DFT results

Compound; Symmetry; System; Method; Result; observed
YZrCu; Cmcm; -; r2SCAN; "distance to the convex hull 52 meV/atom; atomization energy per atom 4.68 eV per atom; electronic density of states at the Fermi level N(EF) 0.68 per eV per atom; bare Sommerfeld coefficient 4.80 mJ/(mol K²); density ρ 6.19 g/cm^3"; -
Sc5Au2In4; Pbam; -; r2SCAN; "distance to the convex hull 0.0 meV/atom; atomization energy per atom 4.02 eV per atom; electronic density of states at the Fermi level N(EF) 0.55 per eV per atom; bare Sommerfeld coefficient 14.2 mJ/(mol K²); density ρ 7.63 g/cm^3; formation energy with SOC -0.714 eV per atom"; -
Rh2CuAl4; R-3m; -; PBEsol+DMFT; Sommerfeld constant 4.837 mJ/(mol K²); -
Tb4C2N; R-3m; element: C; r²SCAN+rVV10, harmonic, at constant volume; isochoric heat capacity at 298 K from r2SCAN harmonic lattice dynamics 150.5 J/(mol K); -
Fr2Cl13; P-1; -; r²SCAN+rVV10; "distance to the convex hull 86 meV/atom; electronic density of states at the Fermi level N(EF) 0.08 per eV per atom; bare Sommerfeld coefficient 2.9 mJ/(mol K²); density ρ 3.12 g/cm^3; formation energy with SOC -0.715 eV per atom"; -
Pt2NiTe6; P-31m; -; PBEsol+DMFT; Sommerfeld constant 8.946 mJ/(mol K²); -
HfMnFeP2; F222; -; PBEsol+DMFT; Sommerfeld constant 7.805 mJ/(mol K²); -
ZrMn2BC; Cmcm; -; r2SCAN; "distance to the convex hull 122 meV/atom; atomization energy per atom 5.66 eV per atom; electronic density of states at the Fermi level N(EF) 0.42 per eV per atom; bare Sommerfeld coefficient 4.95 mJ/(mol K²); density ρ 6.69 g/cm^3"; -
trimanganese silicide (Mn3Si); Pmmn; -; PBEsol+DMFT; Sommerfeld constant 32.176 mJ/(mol K²); Mn3Si (Fm-3m): Sommerfeld coefficient 68.8 mJ/(mol K²) (roughly, at low temperatures, from the heat capacity, on a polycrystal)
Zr4Zn3Al; P4/mmm; -; r2SCAN; "distance to the convex hull 46 meV/atom; atomization energy per atom 4.18 eV per atom; electronic density of states at the Fermi level N(EF) 0.58 per eV per atom; bare Sommerfeld coefficient 10.88 mJ/(mol K²); density ρ 6.58 g/cm^3"; -
Y6GeSb2Se3; C2/m; -; r²SCAN+rVV10; "distance to the convex hull 31 meV/atom; atomization energy per atom 5.36 eV per atom; electronic density of states at the Fermi level N(EF) 0.29 per eV per atom; bare Sommerfeld coefficient 8.3 mJ/(mol K²); density ρ 5.77 g/cm^3; formation energy with SOC -1.712 eV per atom"; -
TaNbMo; I4mm; -; r2SCAN; "distance to the convex hull 6 meV/atom; atomization energy per atom 6.80 eV per atom; electronic density of states at the Fermi level N(EF) 0.89 per eV per atom; bare Sommerfeld coefficient 6.30 mJ/(mol K²); density ρ 11.97 g/cm^3; formation energy with SOC -0.133 eV per atom"; -